According to r2SCAN+rVV10, AgIn₃As₂S₂ [No. 115] has a calculated smallest direct band-gap energy Eg,dir of 0.18 eV. At the HSE06 level, BiScS₃ [No. 62] shows a calculated smallest direct band-gap energy Eg,dir of 2.69 eV. According to HSE06, Sr₂LaGaO₅ [No. 33] has a calculated smallest direct band-gap energy Eg,dir of 5.34 eV and a calculated band-gap energy (incl. SOC) of 5.33 eV. According to HSE06, CdAlBiTe [R3m] has a calculated smallest direct band-gap energy Eg,dir of 0.65 eV, a calculated band-gap energy (incl. SOC) of 0.09 eV and a calculated SOC-corrected minimum direct gap of 0.09 eV. According to HSE06, gallium antimonate (GaSbO₄) [No. 65] has a calculated smallest direct band-gap energy Eg,dir of 3.05 eV, a calculated band-gap energy (incl. SOC) of 3.06 eV and a calculated SOC-corrected minimum direct gap of 3.06 eV. At the HSE06 level, CoFeS₂ [No. 39] shows a calculated smallest direct band-gap energy Eg,dir of 1.90 eV. At the HSE06+D3 level, 1T-SnSe2 [P-3m1] shows a calculated smallest direct band-gap energy Eg,dir of 1.84 eV, a calculated band-gap energy (incl. SOC) of 1.08 eV, a density of 6.21 g/cm3 and a formation energy ΔEcp relative to the most competing phases of -64 meV/atom. In the lab, SnSe2 (P-3m1) shows a smallest direct gap of 1.62 eV (CdI2 type (C6), direct transition, optical absorption), a band gap of 0.97 eV (trigonal) and a density of 6.01 g/cm³ (trigonal). At the HSE06 level, KW3Cl9 [P-31m] shows a calculated smallest direct band-gap energy Eg,dir of 1.48 eV. At the HSE06 level, Gd2MoO6 [C2/c] shows a calculated smallest direct band-gap energy Eg,dir of 3.46 eV. Measurements on Gd2MoO6 (C2/c) find a band gap of 3.28 eV (powder, absorption edge from reflection spectrum). According to HSE06, NpBr₄Cl₂ [No. 2] has a calculated smallest direct band-gap energy Eg,dir of 1.76 eV. According to HSE06, Sm3BiO3 [C2/m] (remark: 4f levels left out) has a calculated smallest direct band-gap energy Eg,dir of 1.12 eV, a calculated band-gap energy (incl. SOC) of 0.66 eV and a calculated SOC-corrected minimum direct gap of 1.00 eV. At the HSE06 level, CsCrGeTe₃ [No. 11] shows a calculated smallest direct band-gap energy Eg,dir of 1.03 eV and a calculated band-gap energy (incl. SOC) of 0.78 eV. According to HSE06, Li6MoN4 [P42/nmc] has a calculated smallest direct band-gap energy Eg,dir of 3.90 eV and a calculated band-gap energy (incl. SOC) of 3.86 eV. According to HSE06, Na₄InO₂F₃ [No. 166] has a calculated smallest direct band-gap energy Eg,dir of 4.26 eV and a calculated band-gap energy (incl. SOC) of 4.26 eV. According to HSE06, SrSi₄O₉ [No. 188] has a calculated smallest direct band-gap energy Eg,dir of 6.57 eV, a density of 3.42 g/cm3 and a formation energy ΔEcp relative to the most competing phases of 49 meV/atom. At the HSE06 level, Zr₂Te₄O₁₁Cl₂ [No. 2] shows a calculated smallest direct band-gap energy Eg,dir of 4.28 eV, a calculated band-gap energy (incl. SOC) of 4.15 eV and a calculated SOC-corrected minimum direct gap of 4.24 eV. According to r2SCAN+U, Na₃Co₂MnO₆ [No. 12] has a calculated smallest direct band-gap energy Eg,dir of 1.26 eV. At the HSE06 level, Ba₇Ru₂O₁₂ [No. 18] shows a calculated smallest direct band-gap energy Eg,dir of 2.82 eV. At the HSE06 level, beta-sodium diuranate shows a calculated smallest direct band-gap energy Eg,dir of 3.72 eV. According to HSE06+D3, chalcopyrite MgSnAs₂ has a calculated smallest direct band-gap energy Eg,dir of 1.47 eV, a density of 4.60 g/cm3 and a formation energy ΔEcp relative to the most competing phases of 19 meV/atom. At the HSE06 level, gadolinium oxyorthosilicate (Gd₂SiO₅) [No. 14] shows a calculated smallest direct band-gap energy Eg,dir of 6.63 eV. When Gd2SiO5 (P21/c) is measured, the band gap is 5.95 eV. According to HSE06, BaSr₂UN₄ [No. 42] has a calculated smallest direct band-gap energy Eg,dir of 2.37 eV. According to HSE06, TmPO4 [I41/amd] (remark: 4f levels left out) has a calculated smallest direct band-gap energy Eg,dir of 8.20 eV. At the HSE06 level, C8H11Cl3CuN4O3 [P-1] shows a calculated smallest direct band-gap energy Eg,dir of 3.21 eV.